Experimental results

Q: What cell volume has been measured for Gd2Fe17 (Th2Zn17 type, R-3m, hexagonal axes, Z = 3)?
A: 779.6 Å³, or 13.68 Å³ per atom.

Q: What cell volume has been measured for NiTe2 (CdI2 type (C6), P-3m1, Z = 1)?
A: 68.39 Å³, or 22.80 Å³ per atom.

Q: What cell volume has been measured for PdCu (skaergaardite, cubic, Pm-3m, 2 atoms per cell)?
A: 27.04 Å³, or 13.52 Å³ per atom.

Q: What cell volume has been measured for Cu2OSeO3 (cubic P2_13, P213, Z = 8, powder, diffraction)?
A: 710.9 Å³, or 12.70 Å³ per atom.

Q: What cell volume has been measured for KHO (P21/c, Z = 4, diffraction)?
A: 168.5 Å³, or 14.04 Å³ per atom.

Q: What cell volume has been measured for YMn4Cu3O12 (Im-3, 40 atoms per cell, diffraction)?
A: 385 Å³, or 9.63 Å³ per atom.

Q: What cell volume has been measured for NaBrO3 (cubic, P213, 20 atoms per cell)?
A: 301.2 Å³, or 15.06 Å³ per atom.

Task: give the experimental result for La3In4Ge (I4/mcm, 32 atoms per cell, single crystal, single-crystal X-ray diffraction).
Answer: cell volume 863.3 Å³, or 26.98 Å³ per atom

Q: What cell volume has been measured for Bi2Te3 (tellurobismuthite, R-3m, hexagonal axes, 15 atoms per cell)?
A: 507.7 Å³, or 33.84 Å³ per atom.

Q: What cell volume has been measured for Sc3InB (Pm-3m, 5 atoms per cell, diffraction)?
A: 94.82 Å³, or 18.96 Å³ per atom.

Task: give the experimental result for CuI (γ, zinc blende, F-43m, Z = 4, 298 K).
Answer: cell volume 222.4 Å³, or 27.80 Å³ per atom

Task: give the experimental result for AgC4O4NH8S2 (P21/c, 80 atoms per cell, 296 K, diffraction).
Answer: cell volume 852.1 Å³, or 10.65 Å³ per atom